Computed values

Calculations on IrScO<sub>4</sub> [P2<sub>1</sub>/c] with PBEsol+U (remark: without LO-TO splitting) yield a top zone-centre optical mode of 707 cm^-1.

With DFT (PBEsol), we obtain for InCaBr<sub>6</sub> [Fm-3m] (remark: without LO-TO splitting) a top zone-centre optical mode of 189 cm^-1.

With DFT (PBEsol), we obtain for Hg<sub>2</sub>SSe [Pmc2<sub>1</sub>] (remark: without LO-TO splitting) a top zone-centre optical mode of 259 cm^-1.

With r2SCAN meta-GGA, we obtain for WO<sub>3</sub> [P2<sub>1</sub>/c] (remark: without LO-TO splitting) a top zone-centre optical mode of 1071 cm^-1.

With DFT (PBEsol), we obtain for AcCsF<sub>4</sub> [P4/mmm] (+1% [001] uniaxial strain) (remark: without LO-TO splitting) a top zone-centre optical mode of 347 cm^-1.

With HSE06+D3, we obtain for H<sub>5</sub>NBr<sub>2</sub> [Imm2] (remark: without LO-TO splitting) a top zone-centre optical mode of 3328 cm^-1.

Experimentally, InSe (gamma (layered), R3m) at ambient pressure has a highest zone-centre phonon of 227 cm⁻¹ (Raman). With r2SCAN+D3(BJ), we obtain for gamma-InSe [R3m] (at p = 6 GPa) (remark: without LO-TO splitting) a top zone-centre optical mode of 253 cm^-1.

Calculations on AlIn<sub>2</sub>P<sub>3</sub> [Imm2] with r2SCAN meta-GGA (remark: without LO-TO splitting) yield a top zone-centre optical mode of 421 cm^-1.

Calculations on Ag<sub>2</sub>Ca<sub>3</sub> [P-3m1] with DFT (PBEsol) (remark: without LO-TO splitting) yield a top zone-centre optical mode of 181 cm^-1.

With DFT (PBEsol), we obtain for Ag2Te [P63/mmc] (remark: without LO-TO splitting) a top zone-centre optical mode of 115 cm^-1.

With MACE-MPA-0 (machine-learned potential), we obtain for Zn<sub>3</sub>Hg<sub>2</sub>SSe<sub>4</sub> [R3m] (remark: without LO-TO splitting) a top zone-centre optical mode of 285 cm^-1.

With DFT (PBEsol), we obtain for Ga2BP3 [P3m1] (-0.75% biaxial strain in the (0001) plane) (remark: without LO-TO splitting) a top zone-centre optical mode of 719 cm^-1.

Calculations on ZnCd<sub>3</sub>S<sub>4</sub> [P-43m] with r2SCAN meta-GGA (remark: without LO-TO splitting) yield a top zone-centre optical mode of 299 cm^-1.

With r2SCAN+rVV10, we obtain for NbIrSe4 [Cm] (remark: without LO-TO splitting) a top zone-centre optical mode of 324 cm^-1.

With DFT (PBEsol), we obtain for YGe<sub>3</sub> [Cmcm] (biaxially strained by +0.8% in the (010) plane) (remark: without LO-TO splitting) a top zone-centre optical mode of 253 cm^-1.

With HSE06 hybrid DFT, we obtain for WFe3Si2 [P4/mmm] (+1.5% uniaxial strain along [100]) (remark: without LO-TO splitting) a top zone-centre optical mode of 473 cm^-1.